{"compound": "Nb4SnTa", "space_group": "C2/m", "method": "DFT-r2SCAN", "calculated band gap [eV]": 0.00}
{"compound": "ordered Ta2W2.5Mo0.5", "space_group": "P4/mmm", "system": "(110) slab, thickness t = 9.0 Å", "method": "DFT-r2SCAN", "surface energy [J/m²]": 3.16}
{"compound": "Nb (111) [Im-3m]/Ga4GeO8 (20-1) [C2/m]", "method": "r²SCAN+rVV10", "remark": "this method failed a lab check: work of separation", "work of separation [J/m²]": 1.71}
{"compound": "CsHfNaO3", "space_group": "Cmcm", "system": "temperature: 300 K", "method": "DFT-r2SCAN", "lattice thermal conductivity within one 100 nm grain (a) [W/(m K)]": 2.6, "lattice thermal conductivity within one 100 nm grain (b) [W/(m K)]": 1.6, "lattice thermal conductivity within one 100 nm grain (c) [W/(m K)]": 5.0}
{"compound": "ordered Zr0.25Ti0.75Se2", "space_group": "R-3m", "method": "rev-vdW-DF2", "volume [Å³ per atom]": 23.3}
{"compound": "O15Pd5Sr6", "space_group": "C2", "system": "substitutional F impurity at the O site (F(O)), 4c site at fractional coordinates (0.14, 0.85, 0.85), chemical potentials from the compound's predicted decomposition products", "method": "r²SCAN with HSE06 band edges", "formation energy with Fermi level in mid gap [eV]": 0.93}
{"compound": "AsCl2Rb5S4", "space_group": "Amm2", "method": "DFT-HSE06", "calculated band gap [eV]": 3.38}
{"compound": "h-BN", "method": "rev-vdW-DF2", "volume [Å³ per atom]": 8.9, "experiment": "volume 9.04 Å³/atom (diffraction)"}
{"compound": "Ba3SrCu4O8", "space_group": "Cm", "method": "DFT-PBEsol", "volume [Å³ per atom]": 15.7}
{"compound": "Co3Cr4(PO4)6", "space_group": "P-1", "method": "r²SCAN+U", "energy above hull [meV/atom]": 0.0, "density [g/cm³]": 3.96}
{"compound": "half-Heusler GePtTi", "space_group": "F-43m", "system": "-0.75% strain applied along the [110] axis", "method": "rSCAN", "volume [Å³ per atom]": 17.5}
{"compound": "Al2Hf8In2N5", "space_group": "P-3m1", "method": "DFT-r2SCAN", "volume [Å³ per atom]": 15.5}